First-principles data

Calculations on IrCu intermetallic (#187) with PET-MAD-S 1.6 (machine-learned potential) (remark: without LO-TO splitting) yield a highest zone-center phonon of 249 cm⁻¹. With PET-OMAD-S (machine-learned potential), we obtain for L12 LaSn3 (remark: without LO-TO splitting) a highest zone-center phonon of 139 cm⁻¹. With DFT (PBEsol), we obtain for NaNCO (#160) (remark: without LO-TO splitting) a highest zone-center phonon of 2268 cm⁻¹. With PET-OMAD-S (machine-learned potential), we obtain for RhAl3 intermetallic (#221) (remark: without LO-TO splitting) a highest zone-center phonon of 377 cm⁻¹. With CHGNet 0.3.0 (machine-learned potential), we obtain for ordered Ga0.5Al0.5N (#160) (remark: without LO-TO splitting) a highest zone-center phonon of 645 cm⁻¹. Calculations on CrCS (Pmn21) with MACE-MPA-0 (machine-learned potential) (remark: doubtful: it relaxed to a cell whose proportions differ from the given one's by over 8%; without LO-TO splitting) yield a highest zone-center phonon of 614 cm⁻¹. With DFT (PBEsol), we obtain for antifluorite Rb2S (Fm-3m) (at 4 GPa) (remark: without LO-TO splitting) a highest zone-center phonon of 196 cm⁻¹. With PET-MAD-S 1.6 (machine-learned potential), we obtain for PbSiSb2 (#156) (remark: without LO-TO splitting) a highest zone-center phonon of 276 cm⁻¹. With DFT (r2SCAN), we obtain for RbUO3Cl (#11) (remark: without LO-TO splitting) a highest zone-center phonon of 839 cm⁻¹. Calculations on Nb2IrCu (Pmm2) with PET-OMat-S (machine-learned potential) (remark: without LO-TO splitting) yield a highest zone-center phonon of 220 cm⁻¹. With DFT (r2SCAN), we obtain for NaCa2SiN3 (#12) (remark: without LO-TO splitting) a highest zone-center phonon of 829 cm⁻¹. With DFT (PBEsol), we obtain for diamond (C) (uniaxially strained by +1.6% along [001], zero transverse strain) (remark: without LO-TO splitting) a highest zone-center phonon of 1293 cm⁻¹. Measurements on unstrained C (diamond, Fd-3m) find a highest zone-centre phonon of 1332 cm⁻¹ (single crystal, T2g, Raman). Calculations on CuBr (copper bromide) (#129) (in the CuI lattice) with PET-MAD-S 1.6+D3(BJ) (machine-learned potential) (remark: without LO-TO splitting) yield a highest zone-center phonon of 149 cm⁻¹. As measured, unstrained CuBr (F-43m) has a highest zone-centre phonon of 135 cm⁻¹ (77 K, inelastic neutron scattering). Calculations on TiSiC2 (#160) with SevenNet-0 (machine-learned potential) (remark: doubtful: it relaxed to a cell whose proportions differ from the given one's by over 8%; without LO-TO splitting) yield a highest zone-center phonon of 1497 cm⁻¹. With DFT (r2SCAN), we obtain for LiTiNiIn intermetallic (#216) (remark: without LO-TO splitting) a highest zone-center phonon of 441 cm⁻¹. With PET-OMAD-S (machine-learned potential), we obtain for ordered Hg0.5Cd0.5Se0.5Te0.5 (#25) (remark: without LO-TO splitting) a highest zone-center phonon of 169 cm⁻¹. With r2SCAN+rVV10, we obtain for NaScS2 (sodium scandium sulfide) (#160) (remark: without LO-TO splitting) a highest zone-center phonon of 357 cm⁻¹. Calculations on stishovite (SiO2) (#136) with DFT (PBEsol) (remark: without LO-TO splitting) yield a highest zone-center phonon of 927 cm⁻¹. When it is measured, the highest zone-centre phonon is 967 cm⁻¹ (rutile (stishovite), Raman scattering). Calculations on AlTaO4 (P3121) with r2SCAN+rVV10 (remark: without LO-TO splitting) yield a highest zone-center phonon of 1025 cm⁻¹. Calculations on AgCuSn intermetallic (#216) with PET-OMat-S (machine-learned potential) (remark: without LO-TO splitting) yield a highest zone-center phonon of 172 cm⁻¹. Calculations on Li4NBr (R-3m) with DFT (r2SCAN) (remark: without LO-TO splitting) yield a highest zone-center phonon of 624 cm⁻¹. Calculations on CaZrF6 (calcium zirconium fluoride) (#84) with DFT (PBEsol) (remark: without LO-TO splitting) yield a highest zone-center phonon of 589 cm⁻¹. When CaZrF6 (Fm-3m) is measured, the highest zone-centre phonon is 637 cm⁻¹ (powder, 295 K, micro-Raman). With DFT (r2SCAN), we obtain for RuNiSi2 (ruthenium nickel silicide) (#123) (remark: without LO-TO splitting) a highest zone-center phonon of 453 cm⁻¹. With SevenNet-0 (machine-learned potential), we obtain for TaRuAl2 intermetallic (#119) (remark: without LO-TO splitting) a highest zone-center phonon of 298 cm⁻¹.